{"formula": "PtCoSn", "sg": "C2/m, no. 12", "xc": "TM", "remark": "doubtful: it includes the strain energy of another functional's geometry", "formation energy [eV per atom]": -0.2}
{"formula": "InBP₂", "sg": "R3m, no. 160", "xc": "r²SCAN", "formation energy [eV per atom]": 0.1}
{"formula": "Sc₃MgC₄", "sg": "Immm, no. 71", "xc": "r²SCAN", "formation energy [eV per atom]": -0.5}
{"formula": "CdNiMn₂O₆", "sg": "R3, no. 146", "xc": "r2SCANh", "formation energy [eV per atom]": -1.7}
{"formula": "K₄BiSc₃O₈", "sg": "R-3m, no. 166", "xc": "r²SCAN", "formation energy [eV per atom]": -2.6}
{"formula": "Sc₄C₃", "sg": "I-43d, no. 220", "xc": "GGA-PBEsol", "formation energy [eV per atom]": -0.6}
{"formula": "Cs₂PuCl₆", "sg": "P-3m1, no. 164", "xc": "r2SCAN+U", "formation energy [eV per atom]": -2.3, "measured": "formation enthalpy -466.9 kcal/mol (298 K, solution calorimetry)"}
{"formula": "InAl₃P₃As", "sg": "Pmm2, no. 25", "xc": "GGA-PBEsol", "formation energy [eV per atom]": -0.4}
{"formula": "IrGa", "sg": "Pnma, no. 62", "xc": "MS0", "formation energy [eV per atom]": -0.3, "measured": "IrGa (Pm-3m): formation enthalpy -86.6 kJ/mol, or -0.449 eV per atom (by direct synthesis calorimetry)"}
{"formula": "Pt₃Pb₃Se₅Te", "sg": "P3m1, no. 156", "xc": "LDA", "remark": "doubtful: it includes the strain energy of another functional's geometry", "formation energy [eV per atom]": -0.2}
{"formula": "NbW₂TiC₄", "sg": "Cmm2, no. 35", "xc": "r2SCAN+SOC", "formation energy [eV per atom]": -0.2}
{"formula": "CaFe2O4-type SrY₂O₄", "xc": "GGA-PBEsol", "formation energy [eV per atom]": -3.4}